At the DFT-PBEsol level, 3C-SiC shows an a-axis length of 4.359 Å, a mass per unit volume of 3.215 g/cc, an average nearest-neighbor distance ⟨d_NN⟩ of 1.888 Å and a mean bond length at the C site for 4-fold coordination of 1.888 Å. In the lab, it shows a = 4.35 Å (fcc) and a density of 3.21 g/cm³ (β (3C), 293 K).
At the PBE+D3(BJ) level, a freestanding sheet of zirconium tin selenide (ZrSnSe4) (P2/m) (1 ML) shows a cleavage energy E_cl of 0.39 J m-2.
At the hybrid DFT (HSE06) level, Fr2SiF6 (Fm-3m) shows a formation enthalpy of -3.26 eV atom⁻¹.
At the DFT (r2SCAN) level, CaMoO3 (Pnma) shows a maximum on-site magnetic moment of 0.86 μ_B, a μ_0M of 0.00 T, an unsigned degree of spin polarisation at E_F of 0.0 % and a min(E_non-FM) − E_FM of -90 meV per magnetic atom.
At the DFT (r2SCAN) level, sodium silver tin telluride (Na2Ag2SnTe4) (C2/m) shows a net magnetic moment μ of 0.00 μ_B/atom.
At the rSCAN level, a (110) slab of MgLiBi intermetallic (F-43m) (9.3 Å slab) (remark: doubtful: the cells may differ in a second way, such as a distortion that only some of them made, so their differences needn't come from the stated change) shows a theoretical E_gap of 1.14 eV. In the lab, bulk MgLiBi (antifluorite type, F-43m) shows a band gap of 0.4 eV.
At the hybrid DFT (HSE06) level, Li3B2O4F (C2/c) shows a theoretical direct gap E_g^dir of 8.09 eV.
According to DFT (r2SCAN), Ba2ZnTeO6 (Fm-3m) has a maximum eigenvalue of the hole effective-mass tensor of 2.21 m_0, an energy separation to the next band at the valence band maximum of 0.00 eV, a smallest direct gap between the first and second conduction bands near the band edge of 4.15 eV, a smallest energy separation to the next band among states near the valence band maximum of 0.00 eV, an energy separation between the CBM and the opposite-spin conduction band edge of 0.00 eV and an absolute VBM offset between spin channels of 0.00 eV.
According to r²SCAN+rVV10, KNH2 (P21/m) has a volume per atom of 12.7 Å³/atom. Measurements on it find a volume of 13.86 Å³/atom (diffraction).
At the DFT (r2SCAN) level, MgHfF6 (R-3) shows a mass per unit volume of 4.39 g/cc, an E_hull (compound itself excluded from the hull) of -10 meV/atom and a cohesive energy of 5.66 eV atom⁻¹.
At the DFT (LDA) level, Zr2CP (P-3m1) shows a volume per atom of 15.0 Å³/atom.
According to DFT-PBEsol, a (110) slab of molybdenum arsenide (Mo5As4) (I4/m) (13.5 Å slab) has a mean density of states in a window of roughly ±0.2 eV centred on E_F of 0.568 states/eV per atom.